Formula; Space group; System; Theory; Remark; Result; lab value
RhZn2Al6; P-62m, #189; -; GGA-PBEsol; -; volume 15 Å³ per atom; -
Na2Y(CO3)2(OH); C2/c; -; r2SCAN+rVV10; -; "shear modulus 21.3 GPa; Young's modulus 56.3 GPa; Poisson ratio 0.32; density 3.09 g/cm³; hydrostatic bulk modulus 51.1 GPa; universal anisotropy index 1.1"; -
SrLaAgSeS2; Cmcm, #63; electrons; r2SCAN + SOC; -; "highest power factor over relaxation time (300 K) 5.5 ×10¹⁰ W/(m K² s); highest power factor over relaxation time (600 K) 14 ×10¹⁰ W/(m K² s); highest power factor over relaxation time (900 K) 23 ×10¹⁰ W/(m K² s)"; -
LiYb2Pt2; Immm; -; r²SCAN; -; magnetic moment 0.0 μB per atom; -
Al5N2As2Sb; R3m; -; PET-OMAD-S (machine-learned potential); -; "shear modulus (Hill average) 29.12 GPa; Young's modulus (Hill average) 77.55 GPa; elastic constant C11 96.10 GPa; elastic constant C12 46.48 GPa; elastic constant C13 67.10 GPa; elastic constant C33 185.3 GPa"; -
BAl4Sb3As2; R3m, #160; -; SevenNet-0 (machine-learned potential); -; lowest optical phonon at the zone centre (negative if imaginary) 29.15 cm⁻¹; -
Pb2TiSiO6; P4/mmm, #123; -; WC; doubtful: it includes the strain energy of another functional's geometry; formation energy -2.2 eV per atom; -
Y2PdGa2; C2/m; -; r²SCAN; -; volume 21 Å³ per atom; -
CuNi9O10; P-1; (120) surface, ending in O over CuNi9O8; r2SCAN+U; -; tensile surface stress averaged over directions 3.6 N/m; -
hafnium silicon selenide; P4/nmm, #129; holes; r2SCAN + SOC; The undoped crystal's own electrons and holes change the coefficient by 10 μV/K or more up to 10²¹ per cm³ at 300 K, up to 10²¹ at 600 K and up to 10²¹ at 900 K, and the second set's often at heavier doping and lower temperature too. Those values, of which some even have their sign reversed, hang on the overlap, and on giving electrons and holes the same relaxation time. r2SCAN can close a real gap. HSE06 gives these bands no gap; "Seebeck coefficient at 900 K (doping 1e+18 per cm³) -2 μV/K; Seebeck coefficient at 900 K (doping 1e+19 per cm³) -2 μV/K; Seebeck coefficient at 900 K (doping 1e+20 per cm³) -1 μV/K; Seebeck coefficient at 900 K (doping 1e+21 per cm³) 13 μV/K"; -
AgVO3·H2O; Pnma, #62; -; r2SCAN+rVV10; -; formation energy -1.5 eV per atom; -
V2GaC; P63/mmc; +3.6% uniaxial strain along [11-20]; PET-OMat-S (machine-learned potential); -; lowest optical phonon at the zone centre (negative if imaginary) 99.90 cm⁻¹; -
Ca2Pd2Si; C2/c, #15; -; r2SCAN+rVV10; -; magnetic moment 0.0 μB per atom; -
SrAgGe; Imm2, #44; -; r²SCAN; -; bulk modulus 53 GPa; -
C12H28O4P2Se4; P-1, #2; -; r2SCAN+rVV10; -; "electron density of states mass 16 m_e; effective density of conduction states at 300 K 1.6e+21 per cm³; distance to the next conduction band 1.10 eV; hole mass 25 m_e; hole density of states mass 11 m_e; effective density of valence states at 300 K 9.6e+20 per cm³"; -
YAuTe2; Ima2; -; r2SCAN+rVV10; -; "elastic constant (C11) 112 GPa; elastic constant (C12) 45.1 GPa; elastic constant (C13) 26.3 GPa; elastic constant (C22) 106 GPa; elastic constant (C23) 28.2 GPa; elastic constant (C33) 63.2 GPa"; -
Cs4RbH5; R-3m; -; r2SCAN+rVV10; -; "energy above hull 8 meV/atom; cohesive energy 1.85 eV/atom; density 3.44 g/cm³"; -
HfCoGe; Pnma, #62; +1.2% isotropic strain within the (001) plane; PBEsol+DMFT; -; "largest lasting moment of a d shell in the paramagnet 0.225 μB; largest instantaneous moment of a d shell 1.423 μB; mass enhancement of the quasiparticles 1.310"; -
BaZnS2O8; R-3, #148; -; GGA-PBEsol; -; bulk modulus 59 GPa; -
Sc2PdAl3; P63/mmc, #194; -; r²SCAN; -; volume 17 Å³ per atom; -
LaGaOSe2; Pca21, #29; -; r²SCAN; -; "rms displacement at 298 K (La, a) 0.077 Å; rms displacement at 298 K (La, b) 0.087 Å; rms displacement at 298 K (La, c) 0.077 Å; rms displacement at 298 K (Ga, a) 0.106 Å; rms displacement at 298 K (Ga, b) 0.090 Å; rms displacement at 298 K (Ga, c) 0.101 Å"; -
HfTiMnFe; P4mm, #99; -; r²SCAN; -; "quadrupole coupling size (Ti) 3.10 MHz; highest NQR line (Ti) 0.664 MHz; field gradient Vzz (Mn) -0.35 ×10²¹ V/m²; field gradient's asymmetry (Mn) 0.00; quadrupole coupling size (Mn) 2.75 MHz; highest NQR line (Mn) 0.826 MHz"; -
CrPd6Te2; I4mm; -; r²SCAN; -; "mean Bader charge (Cr) 1.01 e; mean Bader charge (Pd) -0.24 e; mean Bader charge (Te) 0.22 e"; -
ordered ZnSe0.8S0.2; R3m, #160; -; HSE06; -; calculated band gap 2.5 eV; ZnSe0.8S0.2 (P63mc): band gap = 2.84 eV (nanostructure, UV-vis absorption edge)
ordered Hf0.5Ti0.5O2; P2/c, #13; titanium self-interstitial (Ti_i); HSE06; -; "transition level above valence band (+1/0) 4.12 eV; transition level below conduction band (+1/0) 0.70 eV"; -
MnIrGe2; Pmmn; -; r²SCAN; -; "magnetisation 0.63 T; spin polarisation at Fermi level -2 %"; -
Y2CoSe4; Fd-3m, #227; -; r2SCAN+rVV10; -; magnetic moment 0.0 μB per atom; -
NdIr2B2; Fddd, #70; -; r²SCAN; -; "permittivity at 633 nm (ε1) 8.2; permittivity at 633 nm (ε2) 11"; -
ordered Hf0.25Ti0.75Nb; P-4m2, #115; -; GGA-PBEsol; -; volume 18 Å³ per atom; -
HfSn2Se6; R-3, #148; -2% isotropic strain within the (0001) plane; HSE06+D3; -; calculated band gap 1.0 eV; -
NiZnP2; Cmcm; (001) surface, no spin; r²SCAN; -; work function 5.1 eV; -
GaP1−xAsx (x = 0.5); P63mc, #186; random alloy; r²SCAN; -; "mixing energy 5.9 meV/atom; interaction parameter 0.047 eV per shared site; density 4.75 g/cm³; volume above Vegard's law -0.1 %"; -